Calculated properties

Within DFT (r2SCAN), orthorhombic LaMgB$_{3}$O$_{7}$ (Cmme) (T = 600 K) is found to have a lattice thermal conductivity of 5.5 W/(m K), an isotopically pure lattice thermal conductivity of 5.6 W/(m K), a lattice thermal conductivity in 100 nm grains of 4.8 W/(m K), a lattice thermal diffusivity of 1.5 mm²/s, an isochoric heat capacity of 3.78 MJ/(m³ K) and a heat capacity weighted anharmonic linewidth percent of frequency of 2.4.
RhTaO4 (I41md) (at 600 K) was studied in DFT (r2SCAN), where its lattice thermal conductivity equals 7.0 W/(m K), its isotopically pure lattice thermal conductivity equals 7.0 W/(m K), its lattice thermal conductivity in 100 nm grains equals 4.8 W/(m K), its lattice thermal diffusivity equals 2.1 mm²/s, its isochoric heat capacity equals 3.38 MJ/(m³ K) and its heat capacity weighted anharmonic linewidth percent of frequency equals 2.5.
rhombohedral La$_{2}$OSeF$_{2}$ (R$\bar{3}$m) (T = 300 K) was studied in DFT (r2SCAN), where its lattice thermal conductivity equals 3.4 W/(m K), its isotopically pure lattice thermal conductivity equals 3.5 W/(m K), its lattice thermal conductivity in 100 nm grains equals 2.7 W/(m K), its lattice thermal diffusivity equals 1.7 mm²/s, its isochoric heat capacity equals 2.02 MJ/(m³ K) and its heat capacity weighted anharmonic linewidth percent of frequency equals 2.7.
Within DFT (r2SCAN), orthorhombic BaY$_{2}$GeN$_{4}$ (Cmcm) (T = 600 K) is found to have a lattice thermal conductivity of 3.7 W/(m K), an isotopically pure lattice thermal conductivity of 3.7 W/(m K), a lattice thermal conductivity in 100 nm grains of 2.8 W/(m K), a lattice thermal diffusivity of 1.5 mm²/s, an isochoric heat capacity of 2.52 MJ/(m³ K) and a heat capacity weighted anharmonic linewidth percent of frequency of 3.9.
tetragonal ZnBeO$_{2}$ (I$\bar{4}$2d) (T = 300 K) was studied in DFT (r2SCAN), where its lattice thermal conductivity equals 27 W/(m K), its isotopically pure lattice thermal conductivity equals 28 W/(m K), its lattice thermal conductivity in 100 nm grains equals 11 W/(m K), its lattice thermal diffusivity equals 8.7 mm²/s, its isochoric heat capacity equals 3.06 MJ/(m³ K) and its heat capacity weighted anharmonic linewidth percent of frequency equals 0.89.
Within DFT (r2SCAN), rhombohedral Ba$_{6}$Sc$_{2}$W$_{3}$O$_{18}$ (R$\bar{3}$m) (T = 300 K) is found to have a lattice thermal conductivity (a) of 3.7 W/(m K), a lattice thermal conductivity (b) of 3.7 W/(m K) and a lattice thermal conductivity (c) of 2.8 W/(m K).
monoclinic BaGa$_{2}$O$_{4}$ (Cc) (T = 300 K) was studied in DFT (r2SCAN), where its lattice thermal conductivity equals 2.7 W/(m K), its isotopically pure lattice thermal conductivity equals 2.7 W/(m K), its lattice thermal conductivity in 100 nm grains equals 1.9 W/(m K), its lattice thermal diffusivity equals 1.4 mm²/s, its isochoric heat capacity equals 1.99 MJ/(m³ K) and its heat capacity weighted anharmonic linewidth percent of frequency equals 2.0.
LaCuMnSe3 (P21/m) (at 300 K) was studied in DFT (r2SCAN), where its lattice thermal conductivity equals 1.4 W/(m K), its isotopically pure lattice thermal conductivity equals 1.4 W/(m K), its lattice thermal conductivity in 100 nm grains equals 1.1 W/(m K), its lattice thermal diffusivity equals 0.77 mm²/s, its isochoric heat capacity equals 1.76 MJ/(m³ K) and its heat capacity weighted anharmonic linewidth percent of frequency equals 4.9.
Ruddlesden-Popper Ba$_{3}$Zr$_{2}$S$_{7}$ (P4$_{2}$/mnm) (T = 300 K) was studied in r²SCAN+rVV10, where its lattice thermal conductivity (a) equals 1.2 W/(m K), its lattice thermal conductivity (b) equals 1.2 W/(m K) and its lattice thermal conductivity (c) equals 0.68 W/(m K). In the lab, it shows a thermal conductivity of 1.06 W/(m K) (in the basal plane, 295 K) and a thermal conductivity of 0.45 W/(m K) (along c, 295 K, time-domain thermoreflectance).
BaNiC2 (Amm2) (at 600 K) was studied in DFT (r2SCAN), where its lattice thermal conductivity (a) equals 4.2 W/(m K), its lattice thermal conductivity (b) equals 5.8 W/(m K) and its lattice thermal conductivity (c) equals 5.9 W/(m K).
orthorhombic Na$_{2}$TiCl$_{4}$ (Pbam) (T = 300 K) was studied in r²SCAN+U, where its lattice thermal conductivity (a) equals 0.95 W/(m K), its lattice thermal conductivity (b) equals 0.96 W/(m K) and its lattice thermal conductivity (c) equals 1.8 W/(m K).
Within DFT (r2SCAN), monoclinic Na$_{2}$TiO$_{3}$ (C2/c) (T = 300 K) is found to have a lattice thermal conductivity (a) of 9.4 W/(m K), a lattice thermal conductivity (b) of 5.5 W/(m K) and a lattice thermal conductivity (c) of 11 W/(m K).